Simulation summary

DFT-HSE06 gives MgTiN2 (R-3m) an average volume per atom of 9.7 A^3/atom.

r2SCAN+rVV10 with HSE06 band edges predicts that F on Te's site in defect chalcopyrite CdAl2Te4 (I-4) has a PL band width W(300 K) for electron capture by the 0 state of 0.48 eV.

optPBE-vdW gives Ga2GeO5 (Pnnm) a calculated largest gap near EF of 2.651 eV and a calculated energy separation between the highest filled and lowest empty states of 2.651 eV.

r2SCAN with HSE06 band edges predicts that a germanium-for-boron substitution in YBS3O12 (C2/c) has a (+1/−1) charge transition level above the VBM of 3.51 eV and a (+1/−1) charge transition level below the CBM of 4.06 eV.

r2SCAN+U predicts that CaLa2CrO6 (P-1) has a mean local plus induced spin moment per Cr atom of 2 Bohr magnetons.

DFT-HSE06 gives K2CdSb2 (C2/m) a calculated electronic band gap of 0.00 eV.

DFT-r2SCAN predicts that Mg2AgAl2 (C2/m) has a N_4d(EF) of Ag in states/(eV·Ag atom) of 0.045 and a N_3p(EF) of Al in states/(eV·Al atom) of 0.35.

DFT-r2SCAN predicts that Ba3Zn3(TeO6)(PO4)2 (P321) has a magnitude of CQ(Zn) of 27.3 MHz, a highest NQR transition frequency for Zn of 8.16 MHz, an electric field gradient Vzz at P of -1.08 ×10²¹ V/m², a P-site field-gradient asymmetry parameter of 0.00, an electric field gradient Vzz at Te of -1.55 ×10²¹ V/m² and a Te-site field-gradient asymmetry parameter of 0.00.

DFT-r2SCAN gives La8ZnGa2 (C2/m) an elastic stiffness C46 of 0.6 GPa.

Experiment gives MgGeN2 (Pna21) a band gap of 4.28 eV (film, optical transmittance). r2SCAN50 predicts that MgGeN2 (R3m) (ε_[0001] = +1%, uniaxial) has a calculated electronic band gap of 4.66 eV.

DFT-r2SCAN gives Cs2TeOF4 (Cmcm) a compression modulus of 21 GPa.

PBEsol+DMFT gives LaNi2B2C (I4/mmm) (at the lattice parameters of LaIr2B2C) a maximum long-time d-shell magnetic moment in the paramagnetic phase of 0.071 Bohr magnetons, a largest equal-time local magnetic moment of any d shell of 1.051 Bohr magnetons and a m*/m_band of 1.279.

G₀W₀@r2SCAN gives Pt3Se4 (R-3m) a G0W0 quasiparticle lifetime of electrons 2 eV above the Fermi level of 6.9 fs, a single-shot GW inelastic MFP of excited electrons at 2 eV of 2.3 nm, a single-shot GW inelastic MFP of excited electrons at 5 eV of 1.2 nm, a G0W0 quasiparticle lifetime of holes 2 eV below the Fermi level of 7.9 fs and a G0W0 hole inelastic mean free path at 2 eV of 2.2 nm.

RPA+ on r2SCAN's orbitals predicts that Hf migration by the interstitial mechanism in ZnS (zinc-blende, charge +2) (remark: this method missed its lab check) has a migration energy barrier for 3D percolation of 0.68 eV.

r2SCAN+rVV10 with HSE06 band edges gives Mo(110) on MgF2(101) (rutile structure) an electron Schottky barrier of 3.06 eV.

DFT-r2SCAN predicts that NdP3O9 (C222_1) (remark: without LO-TO splitting) has a top zone-centre optical mode of 1281 cm⁻¹.

r2SCAN+U predicts that BaLaCrO4 (I4mm) (evaluated at temperature T = 300 K) has a κL along a in a single 100 nm grain of 3.0 W m⁻¹ K⁻¹, a lattice thermal conductivity along the b axis within a single 100 nm grain of 3.0 W m⁻¹ K⁻¹ and a lattice thermal conductivity along the c axis within a single 100 nm grain of 2.2 W m⁻¹ K⁻¹.

r2SCAN+rVV10 predicts that Tl3Er2SbS6 (C2/m) has a mean Bader effective charge QB of Tl of 0.61 e, a mean Bader effective charge QB of Er of 1.95 e, a mean Bader effective charge QB of Sb of 1.31 e and a mean Bader effective charge QB of S of -1.17 e.

DFT-r2SCAN predicts that ScCuS2 (R3m) (remark: without LO-TO splitting) has a top zone-centre optical mode of 388 cm⁻¹.

DFT (LDA) predicts that PbO2 (I4_1/amd) ((100) biaxial strain, ε = -3%) has a frequency of the lowest Γ-point optical mode (negative values denote imaginary frequencies) of -53.47 cm⁻¹.

DFT-r2SCAN predicts that Y2CBi (R-3m) has a volume-normalised absorption cross-section of a small spherical particle in water over 400–700 nm of 23 μm²/μm³ and a volume-normalised absorption cross-section of a small spherical particle in water over 700–1350 nm of 5.5 μm²/μm³.

DFT-r2SCAN predicts that ZnCm2(SO4)2(TeO3)2 (P-1) has an electron mass 2° off the [11−1] direction of 3.5 m0 and an effective mass mn* for electrons 21° away from the a axis of 14 m0.

DFT-PBEsol predicts that ScGa2N3 (Imm2) (remark: without LO-TO splitting) has a top zone-centre optical mode of 636 cm⁻¹.

DFT-r2SCAN gives PdCu3 (I4/mmm) a heat of formation of -0.09 eV per atom.

DFT-r2SCAN gives LaPd2Zn4 (P4_2/mnm) an average volume per atom of 17.4 A^3/atom.

HSE06 + SOC predicts that AlSiS (R-3m) has an intrinsic thermopower at 900 K with a scattering rate proportional to the density of states of 387 μV/K.

r2SCAN+rVV10 with HSE06 band edges predicts that SrO(100) with a SrSn(010) overlayer (remark: this method failed a lab check: a barrier's change between two metals on one substrate) has an electron Schottky barrier of 0.807 eV and a hole Schottky barrier of 3.97 eV.

DFT-r2SCAN gives PrPd2Ga (Pnma) an electric field gradient Vzz at Pd of -7.15 ×10²¹ V/m², a Pd-site field-gradient asymmetry parameter of 0.82, a magnitude of CQ(Pd) of 114 MHz, a highest NQR transition frequency for Pd of 31.1 MHz, an electric field gradient Vzz at Ga of 5.57 ×10²¹ V/m² and a Ga-site field-gradient asymmetry parameter of 0.09.

WC predicts that ordered Hf1.5Zr0.5C (Pm) has a calculated electronic band gap of 0.00 eV.

DFT-r2SCAN gives V6RhAu (Pm-3) a largest local spin moment inside an integration sphere of 0.77 Bohr magnetons.

r2SCAN + SOC gives RhF4 (Cmmm) a magnetic anisotropy energy density of 8.94 MJ/m³ and a magnetic anisotropy energy (MAE) of 3.4 meV per magnetic atom.

G₀W₀@r2SCAN gives BiSnSe2 (R-3m) a G0W0 quasiparticle lifetime of electrons 2 eV above the Fermi level of 4.9 fs, a single-shot GW inelastic MFP of excited electrons at 2 eV of 5.3 nm, a single-shot GW inelastic MFP of excited electrons at 5 eV of 1.7 nm, a G0W0 quasiparticle lifetime of holes 2 eV below the Fermi level of 14.0 fs and a G0W0 hole inelastic mean free path at 2 eV of 9.5 nm.